With r²SCAN+D3(BJ), we obtain for C6H6BrN in P21/m (at 1.5 GPa) (remark: without LO-TO splitting) a highest phonon wavenumber at q = 0 (without LO–TO splitting) of 3223 cm-1. With DFT (r2SCAN), we obtain for Cl₆CsSnY in P312 (remark: without LO-TO splitting) a highest phonon wavenumber at q = 0 (without LO–TO splitting) of 253 cm-1. Calculations on AlC₂LiN₄ in Pbcn with B3LYP (remark: without LO-TO splitting) yield a highest phonon wavenumber at q = 0 (without LO–TO splitting) of 2318 cm-1. With MACE-MPA-0 (machine-learned potential), we obtain for B₆NbV in Cm (remark: without LO-TO splitting) a highest phonon wavenumber at q = 0 (without LO–TO splitting) of 803 cm-1. With DFT (r2SCAN), we obtain for Ba2N2Br in C2/c (remark: without LO-TO splitting) a highest phonon wavenumber at q = 0 (without LO–TO splitting) of 1288 cm-1. With Stillinger-Weber (force field), we obtain for CdHg3Te4 in Amm2 (remark: without LO-TO splitting) a highest phonon wavenumber at q = 0 (without LO–TO splitting) of 192 cm-1. With DFT-PBEsol, we obtain for GaO₄Ta in Cmmm (remark: without LO-TO splitting) a highest phonon wavenumber at q = 0 (without LO–TO splitting) of 818 cm-1. Calculations on BGaP₂ in P-4m2 (uniaxially strained by -0.5% along [001]) with DFT (r2SCAN) (remark: without LO-TO splitting) yield a highest phonon wavenumber at q = 0 (without LO–TO splitting) of 685 cm-1. Calculations on RbTcF6 in Fm-3m with DFT (r2SCAN) (remark: without LO-TO splitting) yield a highest phonon wavenumber at q = 0 (without LO–TO splitting) of 671 cm-1. Calculations on Ba₃Se₅V in I4/mcm with DFT-PBEsol (remark: without LO-TO splitting) yield a highest phonon wavenumber at q = 0 (without LO–TO splitting) of 359 cm-1. With DFT (r2SCAN), we obtain for Ag₂CdS₄Sn in I-4 (remark: without LO-TO splitting) a highest phonon wavenumber at q = 0 (without LO–TO splitting) of 332 cm-1. With hybrid DFT (HSE06), we obtain for CuOsSc₂ in P4/mmm (remark: without LO-TO splitting) a highest phonon wavenumber at q = 0 (without LO–TO splitting) of 318 cm-1. Calculations on RhZr in Pm-3m with hybrid DFT (HSE06) (remark: without LO-TO splitting) yield a highest phonon wavenumber at q = 0 (without LO–TO splitting) of 151 cm-1. Calculations on TeTl in I4/mcm (with the lattice vectors of TlSe) with DFT (r2SCAN) (remark: without LO-TO splitting) yield a highest phonon wavenumber at q = 0 (without LO–TO splitting) of 164 cm-1. With PET-OMat-S (machine-learned potential), we obtain for AuIn₂Ir₁₁Sc₂ in I4/mmm (remark: without LO-TO splitting) a highest phonon wavenumber at q = 0 (without LO–TO splitting) of 261 cm-1. Calculations on Rb2InBiI6 in R3 with DFT-PBEsol (remark: without LO-TO splitting) yield a highest phonon wavenumber at q = 0 (without LO–TO splitting) of 107 cm-1. Calculations on Mo₂PtRh in Pmm2 with SevenNet-0 (machine-learned potential) (remark: without LO-TO splitting) yield a highest phonon wavenumber at q = 0 (without LO–TO splitting) of 169 cm-1. Calculations on BaPbSe₂ in P4/mmm with DFT (r2SCAN) (remark: without LO-TO splitting) yield a highest phonon wavenumber at q = 0 (without LO–TO splitting) of 154 cm-1. With DFT-PBEsol, we obtain for H₄S₂SeTeY₄ in C2/m (with the lattice vectors of La₄S₂TeSeH₄) (remark: without LO-TO splitting) a highest phonon wavenumber at q = 0 (without LO–TO splitting) of 924 cm-1. With r²SCAN+U, we obtain for olivine LiNiO₄P (remark: without LO-TO splitting) a highest phonon wavenumber at q = 0 (without LO–TO splitting) of 1139 cm-1. With DFT (r2SCAN), we obtain for D019 Fe₃Ga in P6₃/mmc (remark: has imaginary modes; without LO-TO splitting) a highest phonon wavenumber at q = 0 (without LO–TO splitting) of 305 cm-1. With MACE-MPA-0 (machine-learned potential), we obtain for AsCsIn in C2/m (remark: without LO-TO splitting) a highest phonon wavenumber at q = 0 (without LO–TO splitting) of 158 cm-1. Calculations on CoNa₃O₃ in P-1 with r²SCAN+U (remark: without LO-TO splitting) yield a highest phonon wavenumber at q = 0 (without LO–TO splitting) of 672 cm-1. Calculations on Ge3Si3C2 in Pmm2 (at 4.5 GPa) with DFT-PBEsol (remark: without LO-TO splitting) yield a highest phonon wavenumber at q = 0 (without LO–TO splitting) of 636 cm-1. With r²SCAN+U, we obtain for Fe4B6O13 in I-42m (remark: without LO-TO splitting) a highest phonon wavenumber at q = 0 (without LO–TO splitting) of 1085 cm-1. With DFT (LDA), we obtain for tetragonal KNbO₃ (remark: without LO-TO splitting) a highest phonon wavenumber at q = 0 (without LO–TO splitting) of 567 cm-1. In experiments on KNbO3 (orthorhombic perovskite, Amm2), the highest zone-centre phonon is 602 cm⁻¹ (ceramic, 300 K, Raman scattering). Calculations on β-Sn in I41/amd (+1.5% uniaxial strain along [100], other dimensions held) with DFT-PBEsol (remark: without LO-TO splitting) yield a highest phonon wavenumber at q = 0 (without LO–TO splitting) of 128 cm-1. Experiment gives unstrained Sn (β-Sn, I41/amd) a highest zone-centre phonon of 132.5 cm⁻¹ (Γ5 mode, neutron scattering). Calculations on H4SnN2F2 in C2/m with HSE06+D3(BJ) (remark: without LO-TO splitting) yield a highest phonon wavenumber at q = 0 (without LO–TO splitting) of 3549 cm-1. Calculations on Ga2GeTe in I-42d (+1% biaxial strain in the (001) plane) with PET-OMat-S (machine-learned potential) (remark: without LO-TO splitting) yield a highest phonon wavenumber at q = 0 (without LO–TO splitting) of 267 cm-1. With DFT (r2SCAN), we obtain for CuO₃Sr₂ in Immm (remark: without LO-TO splitting) a highest phonon wavenumber at q = 0 (without LO–TO splitting) of 523 cm-1. With PET-OMat-S (machine-learned potential), we obtain for Se₃Sr₂ in I4₁md (with the lattice vectors of Ba₂Se₃) (remark: without LO-TO splitting) a highest phonon wavenumber at q = 0 (without LO–TO splitting) of 245 cm-1. Calculations on LaMgNS in P4/mmm with DFT-PBEsol (remark: without LO-TO splitting) yield a highest phonon wavenumber at q = 0 (without LO–TO splitting) of 296 cm-1.